1. α-PbO2-type manganese(II) fluoride: r²SCAN+U shear elastic modulus 25.4 GPa, E-modulus 69.0 GPa, Poisson ratio (ν) 0.36, density 3.99 g/cm3, bulk modulus (K) 79.6 GPa, universal anisotropy 1.1; vs expt.: density 3.99 g/cm³ (orthorhombic high-pressure phase (II), X-ray density, X-ray diffraction); MnF2 (P42/mnm): shear modulus 30 GPa (single crystal, Voigt-Reuss-Hill average of measured single-crystal constants), bulk modulus 88.3 GPa (single crystal, Voigt-Reuss-Hill average of measured single-crystal constants); MnF2 (rutile, P42/mnm): Poisson's ratio 0.341 (300 K, Hill average of single-crystal constants, pulse ultrasonic)
2. Ba6Pd3O (space group Cmc21): DFT-r2SCAN net magnetic moment μ 0.08 Bohr magnetons per atom
3. potassium calcium bromide (KCaBr3) (space group Cmcm): DFT-HSE06 calculated minimum direct band gap 5.623 eV
4. W2Be17 (space group R-3m): DFT-r2SCAN ε_2^inter(0.5 eV) 71, ε_2^inter(0.75 eV) 57, ε_2^inter(1 eV) 38, ε_2^inter(1.25 eV) 25, ε_2^inter(1.5 eV) 19, ε_2^inter(2 eV) 15
5. ordered Cd0.5Hg0.5S0.5Te0.5 (space group Cm): PET-OMAD-S (machine-learned potential) (remark: without LO-TO splitting) maximum zone-center phonon frequency (no LO-TO splitting) 273 cm-1
6. MgSn2O5 (space group Cmcm), N_{O}, 8f site at (0, 0.31, 0.06): r²SCAN with HSE06 band edges ZPL position for hole capture by a center of charge -1 2.12 eV, reorganization energy for hole capture by the q = -1 defect 1.04 eV, mean phonon energy of the q → q + 1 hole-capture transition with q = -1 48 meV, HR factor S, lower limit (h⁺ capture, charge state -1) 21.9, classical NMP hole-capture barrier (initial charge state -1) 0.28 eV, PL band maximum ħω_max for radiative capture of a VBM hole in charge state -1 1.08 eV
7. Sr2Zn2O2TeS (space group P3m1), 300 K: DFT-r2SCAN 3rd-order/2nd-order force ratio in percent for thermal displacements with classical statistics 22, percent 4-phonon contribution to τ⁻¹ of heat-carrying phonons 10, wave-like tunneling share of κ_L in percent 3
8. chalcopyrite copper indium sulfide: PBEsol0 calculated bandgap 1.78 eV; vs expt.: band gap 1.5 eV (tetragonal, direct)
9. ZnTaO3 (space group P-1): DFT-r2SCAN d_NN(Ta–O) 1.86 Å, d_NN(Zn–O) 1.98 Å
10. LaCr2B6 (space group Immm): DFT-r2SCAN d ln M/d ln V 4.65, bulk modulus (K) 191 GPa
11. Ca4Ti3O10 (space group I4/mmm), same cell size and shape as Ca4Zr3O10: DFT-HSE06 average nearest-neighbor distance 2.132 Å, Ti-site bond length averaged over the 6 nearest neighbours 2.025 Å
12. ZrCuZn (space group P63/mmc): DFT-r2SCAN Re(ε) at 633 nm -9.2, imaginary part of the dielectric function at 633 nm 36
13. cubic perovskite strontium manganite: DFT-r2SCAN largest atomic magnetic moment 2.39 μB, magnetisation μ_0M 0.00 T, energy by which FM order is favored over the best competing order -105 meV per magnetic atom; vs expt.: ordered moment 2.6 μB (cubic perovskite, for Mn)
14. orthorhombic lanthanum tantalate, -3.6% biaxial strain in (010), no Poisson relaxation: DFT-r2SCAN lowest zone-centre optic mode frequency (negative when imaginary) 77.49 cm-1, mean high-frequency relative permittivity 4.744, n_avg (long-wavelength limit, mean over directions) 2.178; vs expt.: unstrained LaTaO4 (monoclinic P21/c): electronic permittivity 4.63 (ceramic, 300 K, infrared reflectivity fit)
15. HfV5 (space group Cmmm): DFT-r2SCAN DOS near E_F (about ±0.2 eV) 1.594 states/eV per atom
16. MnHfSb2 (space group P-3m1): PBEsol+DMFT largest local d moment surviving at long times in the paramagnet 3.114 μB, largest instantaneous d-electron local moment 3.341 μB
17. Mn2NbS4 (space group C2/m): DFT-r2SCAN (remark: doubtful: it relaxed to a cell whose proportions differ from the given one's by over 8%) DOS near E_F (about ±0.2 eV) 0.279 states/eV per atom, spin polarisation near the Fermi level 8.20 %, largest on-site spin moment 4.221 μB
18. LaSnF7 (space group P21/c): DFT-HSE06 optical dielectric constant 2.11, refraction index 1.45, birefringence 0.006, reflectivity below the band gap 0.034, α_e 9.53 Å³ per formula unit
19. ordered Cd0.2Hg0.8Se0.2S0.4Te0.4 (space group Cm): SevenNet-l3i5 (machine-learned potential) G_Hill 12.14 GPa, aggregate Young's modulus Y (VRH) 33.04 GPa, maximum zone-centre phonon frequency ω_max of the modelled cell 248.8 cm-1, excess enthalpy over a mechanical mixture of Cm CdHg4Se3Te2 and Cm CdHg4S3Te2 -1.579 meV per atom, ν_H 0.361, polycrystalline P-wave velocity 2.832 km/s
20. BaGa2Te4 (space group Cccm): DFT-PBEsol hole effective mass (harmonic mean over directions) 0.281 mₑ, G_Hill 13.92 GPa, aggregate Young's modulus Y (VRH) 34.88 GPa, ν_H 0.253, polycrystalline P-wave velocity 2.764 km/s
21. Ca2Pt3AuAl4 (space group P-4m2): DFT-r2SCAN hyperbolic window width 0.00 eV, mean interband ε″ (800–2500 nm) 50
22. ordered SrSe0.75S0.25 (space group P4/mmm), Cr_{Sr}, Wyckoff site 2h, x = 0.5, y = 0.5, z = 0.25: DFT-HSE06 (+1/0) defect level above the top of the valence band 1.06 eV, (+1/0) defect level below the bottom of the conduction band 2.04 eV, (0/−1) defect level above the top of the valence band 2.46 eV, (0/−1) defect level below the bottom of the conduction band 0.64 eV
23. Na2SrPbCl6 (space group R3): r²SCAN shifted to the HSE06 gap + spin-orbit coupling refractive index in the long-wavelength limit 1.76, optical dielectric constant 3.10, n(589 nm) 1.80, double refraction at long wavelengths 0.022, birefringence Δn at 589 nm 0.025, constringence 25
24. BaRh2Sn (space group R-3m): MACE-MPA-0 (machine-learned potential) (remark: without LO-TO splitting) maximum zone-center phonon frequency (no LO-TO splitting) 178 cm-1